Crystal, Space group, Theory, Remark, Result, expt.
vanadium dioxide(M1) (VO2), "P21/c, No. 14", r²SCAN+U, -, vibrational contribution to the entropy at 50 K 1.5 J/(mol K); vibrational contribution to the entropy at 100 K 8.7 J/(mol K); vibrational contribution to the entropy at 200 K 29.4 J/(mol K); vibrational contribution to the entropy at 298 K 49.2 J/(mol K); vibrational contribution to the entropy at 600 K 93.6 J/(mol K); vibrational contribution to the entropy at 1000 K 129.9 J/(mol K), standard entropy 101.7 J/(mol K) for V2O4 (298 K)
La2YAu3, "Cmmm, No. 65", r2SCAN meta-GGA, -, E_hull 64 meV per atom; E_coh 4.56 eV per atom; density of states at the Fermi level 0.73 per eV per atom; γ_band 10.32 mJ/(mol K²); crystal density 10.4 g/cm3; formation energy with SOC -0.879 eV per atom, -
Bi2ZnCoO6, "R3, No. 146", r²SCAN+U, -, vibrational contribution to the entropy at 50 K 21 J/(mol K); vibrational contribution to the entropy at 100 K 65 J/(mol K); vibrational contribution to the entropy at 200 K 154 J/(mol K); vibrational contribution to the entropy at 298 K 228 J/(mol K); vibrational contribution to the entropy at 600 K 384 J/(mol K); vibrational contribution to the entropy at 1000 K 507 J/(mol K), -
Ca2HfIr4Ge3, P-4m2, r2SCAN meta-GGA, -, E_hull 22 meV per atom; E_coh 5.85 eV per atom; density of states at the Fermi level 0.43 per eV per atom; γ_band 10.0 mJ/(mol K²); crystal density 11.07 g/cm3; formation energy with SOC -0.767 eV per atom, -
W2PdPt3, "Pmm2, No. 25", r2SCAN meta-GGA, -, E_hull 0.0 meV per atom; E_coh 6.47 eV per atom; density of states at the Fermi level 0.54 per eV per atom; γ_band 7.68 mJ/(mol K²); crystal density 19.44 g/cm3; formation energy with SOC -0.264 eV per atom, -
CoMnSc2O6, P21/c, r²SCAN+U, -, "constant-volume heat capacity (Cv, 50 K) 17 J/(mol K); constant-volume heat capacity (Cv, 100 K) 63 J/(mol K); constant-volume heat capacity (Cv, 200 K) 144 J/(mol K); constant-volume heat capacity (Cv, 298 K) 188 J/(mol K); constant-volume heat capacity (Cv, 600 K) 231 J/(mol K); constant-volume heat capacity (Cv, 1000 K) 242 J/(mol K)", -
Y10OsAl3, P63/mmc, r2SCAN meta-GGA, -, E_hull 0.0 meV per atom; E_coh 4.59 eV per atom; density of states at the Fermi level 0.76 per eV per atom; γ_band 25.2 mJ/(mol K²); crystal density 4.99 g/cm3; formation energy with SOC -0.291 eV per atom, -
CaPt7Bi2P2, "I4/mmm, No. 139", r2SCAN meta-GGA, -, E_hull 43 meV per atom; E_coh 5.01 eV per atom; density of states at the Fermi level 0.44 per eV per atom; γ_band 12.4 mJ/(mol K²); crystal density 13.42 g/cm3; formation energy with SOC -0.520 eV per atom, -
NaH, Fm-3m, DFT (PBEsol), doubtful, mean coefficient of linear thermal expansion at T = 300 K 34.90 ×10⁻⁶ K⁻¹; Grüneisen γ(300 K) 1.219; molar heat capacity at constant pressure and 300 K 35.66 J/(mol K); standard entropy at 298.15 K 38.12 J/(mol K), "linear thermal expansion coefficient 64 10⁻⁶/K (300 to 673 K), heat capacity 36.39 J/(mol K) (298 K), standard entropy 40 J/(mol K) (298.15 K, evaluated compilation)"
Cs2TlI4, "I4/mmm, No. 139", r²SCAN+rVV10, -, E_hull 49 meV per atom; E_coh 2.59 eV per atom; density of states at the Fermi level 0.13 per eV per atom; γ_band 2.24 mJ/(mol K²); crystal density 4.63 g/cm3; formation energy with SOC -1.184 eV per atom, -
Sr2Au4GeSi3, P-4m2, r2SCAN meta-GGA, -, E_hull 36 meV per atom; E_coh 4.02 eV per atom; density of states at the Fermi level 0.35 per eV per atom; γ_band 8.3 mJ/(mol K²); crystal density 9.13 g/cm3; formation energy with SOC -0.526 eV per atom, -
ordered Ba0.5Ca1.5Zn, "C2/m, No. 12", r2SCAN meta-GGA, -, E_hull 35 meV per atom; E_coh 2.01 eV per atom; density of states at the Fermi level 0.86 per eV per atom; γ_band 6.09 mJ/(mol K²); crystal density 2.99 g/cm3, -